Computed values

Br7 Nb3 S1 in P3m1, T/K = 600 by r2SCAN+rVV10 => cubic forces at classical thermal displacements percent of harmonic 21, four phonon percent of heat carrying phonons scattering 8, tunnelling percent of conductivity 6
F3 O1 Pd2 in Pm by PBEsol+U (remark: signs depend on the cell's orientation) => piezoelectric stress coefficient (e11) 0.09 C/m², piezoelectric stress coefficient (e12) 0.15 C/m², piezoelectric stress coefficient (e13) 0.21 C/m², piezoelectric stress coefficient (e15) -0.02 C/m², piezoelectric stress coefficient (e24) 0.02 C/m², piezoelectric stress coefficient (e26) -0.07 C/m²
Nb1 S8 Ti4 in R-3m by r2SCAN meta-GGA => volume 18.1 Å³/atom
ordered Ga0.25In0.75As in P-3m1, strained +1.5% in shear between [1-100] and [0001] by HSE06 hybrid DFT => computed band gap 0.00 eV; vs measured: unstrained Ga0.25In0.75As (alloy, F-43m): band gap 0.57 eV (12 K, band-to-band photoluminescence peak)
As3 C3 Ti4 V2 in C2/c by r2SCAN meta-GGA => electrons per atom (filled shells, Ti 3d) 2.9, band centre from the Fermi level (filled shells, Ti 3d) -2.69 eV, electrons per atom (filled shells, V 3d) 3.9, band centre from the Fermi level (filled shells, V 3d) -2.48 eV, electrons per atom (filled shells, C 2p) 3.4, band centre from the Fermi level (filled shells, C 2p) -3.65 eV
K2AcLaSe4 in P2/m, on the lattice of K2AcLaS4 by GGA-PBEsol => lowest optical phonon at the zone centre (negative if imaginary) 46.22 cm⁻¹, mean electronic relative permittivity 5.640, long-wavelength refractive index (mean over directions) 2.375
Ni4Rh2Pt3 in C2/m by r2SCAN + SOC => spin magnetisation 0.65 T
Ba1 O3 Ta1 in Pm-3m by HSE03+SOC => computed band gap 0.00 eV
Hg2 Ni1 O6 Te1 in R-3 by r2SCAN+U => field gradient Vzz (Ni) -0.45 ×10²¹ V/m², field gradient's asymmetry (Ni) 0.08, quadrupole coupling size (Ni) 1.77 MHz, highest NQR line (Ni) 0.884 MHz, field gradient Vzz (Te) -0.42 ×10²¹ V/m², field gradient's asymmetry (Te) 0.01
Al1 Cu1 Mg1 in Cmcm by GAM (remark: doubtful: it relaxed to a cell whose proportions differ from the given one's by over 8%) => computed band gap 0.00 eV
Li1 N2 Np1 in I41/amd by r2SCAN meta-GGA => sizes of spin moments (with spin-orbit coupling, Np) 1.77 μB, sizes of spin moments (with spin-orbit coupling, N) 0.16 μB, net spin moment (with spin-orbit coupling) 1.84 μB per formula unit
Gd1 Ru2 Si2 in I4/mmm by GGA-PBEsol => current weighted mean free path at 300 K 8.7 nm, currents spin polarisation towards the majority 22 %